| Compound | Space group | Case | expt. | Theory | Remark | Result |
|---|---|---|---|---|---|---|
| NiAs-type CuSn | P63/mmc, no. 194 | (0001) in-plane biaxial strain of +2% | unstrained CuSn (P63/mmc): volume = 19.33 Å³/atom (diffraction) | PET-MAD-S 1.6 (machine-learned potential) | - | volume 19 Å³ per atom |
| ScZr6TiB16 | P6/mmm | - | - | r²SCAN | - | net moment 0.0 μB per atom |
| tetragonal Ni2FeW | I4/mmm, no. 139 | - | - | r²SCAN | - | volume 12 Å³ per atom |
| rhombohedral ZnMnC2O6 | R-3, no. 148 | evaluated at temperature T = 300 K | - | r2SCAN+U | - | lattice thermal conductivity 5.4 W/(m K); isotopically pure lattice thermal conductivity 5.4 W/(m K); lattice thermal conductivity in 100 nm grains 4.2 W/(m K); lattice thermal diffusivity 2.0 mm²/s; isochoric heat capacity 2.65 MJ/(m³ K); heat capacity weighted anharmonic linewidth percent of frequency 2.1 |
| monoclinic YTb2Cs3Se6 | C2/m, no. 12 | - | - | r2SCAN+rVV10 | - | nearest neighbours (Tb–Se) 2.89 Å; nearest neighbours (Y–Se) 2.89 Å; nearest neighbours (Cs–Se) 3.56 Å |
| rhombohedral IrTi3S8 | R-3m, no. 166 | - | - | r2SCAN+rVV10 | metallic, and in good metals electrons carry most of the heat | bulk over shear modulus 2.05; longitudinal sound speed 3.90 km/s; transverse sound speed 2.12 km/s; mean sound speed 2.37 km/s; Debye temperature 262 K; minimum lattice thermal conductivity 0.63 W/(m K) |
| tetragonal AlWSi | I4mm, no. 107 | - | - | r²SCAN | - | permittivity at 633 nm (ε1) 6.9; permittivity at 633 nm (ε2) 10 |
| Ga4GeSb2Te | I-42m | Ge on Sb's site | - | HSE | - | transition level above valence band (0/-1) 0.01 eV; transition level below conduction band (0/-1) 0.90 eV |
| tetragonal Co4YB4 | P42/n, no. 86 | - | - | r²SCAN | - | field gradient Vzz (Y) 12.7 ×10²¹ V/m²; field gradient's asymmetry (Y) 0.03; field gradient Vzz (Co) 2.06 ×10²¹ V/m²; field gradient's asymmetry (Co) 0.81; quadrupole coupling size (Co) 20.9 MHz; highest NQR line (Co) 4.17 MHz |
| non-crystalline SiTeSe (atomic ratio Si:Te:Se = 39:11:50) | - | - | - | r2SCAN+rVV10 | a learned potential made the glass | density 3.43 g/cm³ |
| monoclinic GaIn2BiS6 | P21/m, no. 11 | Mg_Ga center, at the defect's most favorable μ limit | - | r2SCAN+rVV10 with HSE06 band edges | - | formation energy with Fermi level in mid gap 0.62 eV |
| monoclinic Ga4Se3S | Pm, no. 6 | - | - | HSE06+D3 | - | volume 24 Å³ per atom |
| monoclinic C13H9CoN5O5 | C2/c, no. 15 | - | - | r2SCAN+rVV10 | - | mean Bader basin volume (Co) 9.3 Å³; mean Bader basin volume (C) 9.4 Å³; mean Bader basin volume (O) 14.4 Å³; mean Bader basin volume (N) 10.5 Å³; mean Bader basin volume (H) 5.6 Å³ |
| tetragonal GaRh4La2P3 | P-4m2, no. 115 | - | - | r²SCAN | - | quadrupole coupling size (Ga) 26.9 MHz; highest NQR line (Ga) 13.5 MHz |
| NiV2Se4 | C2/m | (010) surface, 5.0 Å film | - | HSE | doubtful: it includes the strain energy of another functional's geometry | surface energy 0.4 J/m² |
| tetragonal AlInMgTe4 | I-4, no. 82 | H_i center | - | r2SCAN+rVV10 with HSE06 band edges | - | transition level above valence band (+1/-1) 1.16 eV; transition level below conduction band (+1/-1) 1.02 eV |
| tetragonal Ga5Nb2 | P4/mbm, no. 127 | - | - | r²SCAN | - | states at the Fermi level per eV per atom of its element (Nb 4d) 0.65; states at the Fermi level per eV per atom of its element (Ga 4s) 0.033; states at the Fermi level per eV per atom of its element (Ga 4p) 0.21 |
| cubic NiTaSi | F-43m, no. 216 | (001) in-plane biaxial strain of -2% | - | GGA-PBEsol | - | lowest optical phonon at the zone centre (negative if imaginary) 233.4 cm⁻¹; resistivity from phonons at 300 K (in the basal plane) 54.06 μΩ cm; resistivity from phonons at 300 K (along c) 59.90 μΩ cm; electron-phonon coupling constant λ 0.951; electrons' mean free path at 300 K 1.871 nm |
| RbGdMnSe3 | Cmcm | - | - | r2SCAN+rVV10 | - | computed least direct gap 2.05 eV |
| cubic AgK3 | Fm-3m, no. 225 | - | - | r²SCAN | - | reflectance (450 nm) 51 %; reflectance (550 nm) 58 %; reflectance (633 nm) 79 %; reflectance (650 nm) 80 % |
| VFePt6 | P4/mmm | - | - | r²SCAN | - | volume 15 Å³ per atom |
| cubic AlIrFeHf | F-43m, no. 216 | - | - | r2SCAN + spin-orbit coupling | The undoped crystal's own electrons and holes change the coefficient by 10 μV/K or more up to 10¹⁹ per cm³ at 600 K and up to 10²⁰ at 900 K, and the second set's often at heavier doping and lower temperature too. Those values hang on the gap, and on giving electrons and holes the same relaxation time. HSE06 gives these bands a gap of 1.40 eV | undoped Seebeck coefficient (300 K) 132 μV/K; undoped Seebeck coefficient (600 K) 66 μV/K; undoped Seebeck coefficient (900 K) 50 μV/K |
| orthorhombic GaAu3Ca2 | Pmm2, no. 25 | - | - | r²SCAN | - | reflectance (450 nm) 55 %; reflectance (550 nm) 47 %; reflectance (633 nm) 55 %; reflectance (650 nm) 60 % |
| monoclinic Cu2MoO7Se | P21/c, no. 14 | - | - | r2SCAN+rVV10 | without LO-TO splitting | top optical phonon 943 cm⁻¹ |
| freieslebenite PbAgSbS3 | - | - | - | r²SCAN | - | mean Bader basin volume (Ag) 21.0 Å³; mean Bader basin volume (Pb) 24.9 Å³; mean Bader basin volume (Sb) 24.0 Å³; mean Bader basin volume (S) 26.1 Å³ |
| non-crystalline SiC4 (density 3.101 g/cm³) | - | - | - | r2SCAN+rVV10 | a learned potential made the glass; the glass is under strong stress | harmonic heat capacity (500 K) 1.10 J/(g K); harmonic heat capacity (600 K) 1.22 J/(g K) |
| Cr2SiB2 | Cmmm | - | - | r²SCAN | - | elastic constant (C44) 127 GPa; elastic constant (C55) 207 GPa; elastic constant (C66) 137 GPa |
| rhombohedral CuBaO2 | R-3m, no. 166 | - | - | r²SCAN | - | elastic constant (C11) 65.2 GPa; elastic constant (C12) 36.4 GPa; elastic constant (C13) 43.8 GPa; elastic constant (C33) 108 GPa; elastic constant (C44) 7.6 GPa; elastic constant (C14) -4.8 GPa |
| monoclinic TiCrO4 | P2/c, no. 13 | - | - | r2SCAN+U | - | other spins edge below the valence band top 0.90 eV; other spins edge above the conduction band bottom 1.72 eV |
| orthorhombic SnGeO4 | Cmmm, no. 65 | - | - | r²SCAN | - | static permittivity 12 |
| Fe11O12 | P-1 | - | - | r2SCAN+U | - | density 5.63 g/cm³; energy above competing phases 40 meV/atom |
| SnSi3 | P-6m2 | on the lattice of GeSi3 | - | r²SCAN | - | mean distance to the nearest neighbour 2.324 Å; mean distance from the Sn site to its 4 nearest neighbours 2.454 Å |